Calculations on NaSbBr2Cl2 in Pm (+2% biaxial strain parallel to (100)) with LDA yield a calculated direct band gap of 1.940 eV. Calculations on rhombohedral chromium(III) chloride with r2SCAN+U+rVV10 fit to orders, mean field yield a T_C^MFA (total-energy mapping) of 63 K. With PBE, we obtain for ScTi3H6 in R-3m a calculated density of 3.63 g/cm3, an energy above the convex hull of competing phases of 30 meV per atom, an E_coh per atom of 3.83 eV atom⁻¹ and a Fermi-level density of states of 0.57 per eV per atom. With PBE, we obtain for L12 ZrAl3 in Pm-3m (remark: doubtful) a density of states within about 0.4 eV of the Fermi energy of 0.462 states/eV per atom. With r2SCAN+rVV10, we obtain for Sr4SiI3Br in C2/m a calculated density of 3.96 g/cm3, an energy above the convex hull of competing phases of 46 meV per atom and an E_coh per atom of 3.59 eV atom⁻¹. With r2SCAN, we obtain for Er3GaS6 in Cmc21 an average volume per atom of 22 Å³/atom. In experiments on Er3GaS6 (Cmc21), the volume is 21.75 Å³/atom (diffraction). Calculations on thallium fluoride in P213 with the Bethe-Salpeter equation (on r2SCAN's bands) yield a S_1 exciton binding energy (BSE) of 0.359 eV, an E(first bright exciton) − E(S_1) of 36 meV and a total oscillator strength per unit volume of the lowest-energy bright exciton of 6.49 per nm³. With PBEsol with the coupling to phonons, we obtain for MAX-phase Hf2SnN a Sommerfeld coefficient of 5.05 mJ/(mol K²).